Crystal, Symmetry, System, Theory, Atomic volume [Å³/atom], experimental value
Al5Ga3P7Sb, #8, -, GFN1-xTB (tight binding), 22, -
Sc2BNH, R-3m, -, DFT (PBE), 10, -
hafnia, #137, -, LAK, 11, HfO2 (P21/c): volume 11.53 Å³/atom (diffraction)
FeSi-type RuSi, P213, -, PET-OMAD-S (machine-learned potential), 13, -
monoclinic tantalum ditelluride, #12, -, PBE+D3(BJ), 25, volume 26.32 Å³/atom (diffraction)
TlLaF6, Pmn21, -, DFT (r2SCAN), 14, -
Cs3Br2Cl, #164, -, DFT-LDA, 34, -
rocksalt zinc selenide, -, -, PW91, 19, ZnSe (F-43m): volume 22.76 Å³/atom (diffraction)
1T-LiTiS2, P-3m1, +0.8% biaxial strain in the (11-20) plane, DFT (PBEsol), 15, unstrained LiTiS2 (P-3m1): volume 16.03 Å³/atom (diffraction)
magnesium indium titanium oxide (MgIn2TiO6), #123, -, DFT (r2SCAN), 11, -
CsCl-type rhodium aluminide, -, at 1.5 GPa, rev-vdW-DF2, 13, -
scandium aluminum nitride (Sc2AlN), #194, -, r2SCAN+rVV10, 16, -
rock-salt BaSe, Fm-3m, -0.75% biaxial strain in the (001) plane, PET-MAD-S 1.6+D3(BJ) (machine-learned potential), 36, unstrained BaSe (Fm-3m): volume 35.94 Å³/atom (diffraction)
indium niobium sulfide (InNbS2), #187, -, r2SCAN+rVV10, 20, -
CuHBr2F, #62, -, DFT (PBEsol), 19, -
thallium zirconium tin sulfide (Tl2ZrSnS4), #15, -, r2SCAN+rVV10, 25, -
antifluorite rubidium monoxide, -, -, rev-vdW-DF2, 26, volume 25.52 Å³/atom (diffraction)
potassium iron fluoride (KFe2F7), #71, -, DFT (PBE), 15, -
AlB2-type VB2, P6/mmm, -, DFT-LDA, 8, volume 7.82 Å³/atom (diffraction)
intermetallic Na2Tl, #139, -, DFT (r2SCAN), 29, Na2Tl (C2221): volume 30.14 Å³/atom (diffraction)
B19′ TiPd, -, -, DFT (PBEsol), 15, TiPd (Pm-3m): volume 16.08 Å³/atom (diffraction)
Li3Mn(CN2)N, P4/nmm, -, DFT (r2SCAN), 11, -
indium(I) bromide, #99, -, DFT (r2SCAN), 32, InBr (Cmcm): volume 32.67 Å³/atom (diffraction)
Sc(NH2)3, #2, -, r2SCAN+D3, 10, -
SiNCl, #59, -, r2SCAN+D4, 16, -
Ba3AlSnF5, P63mc, -, DFT (r2SCAN), 23, -
Pt2Al3, P-3m1, -1.5% biaxial strain in the (0001) plane, MACE-MPA-0 (machine-learned potential), 16, -
AcCuO3, Pm-3m, -, DFT (r2SCAN), 12, -
ordered Be3As1.5P0.5, #5, -, DFT (r2SCAN), 14, -
KNaIn2Po4, #124, -, r2SCAN+rVV10, 34, -
rocksalt lanthanum monotelluride, #225, -, PET-OMAD-S (machine-learned potential), 33, volume 33.11 Å³/atom (diffraction)
alpha-aluminium fluoride, #167, -, DFT (PBEsol), 11, volume 10.92 Å³/atom (diffraction)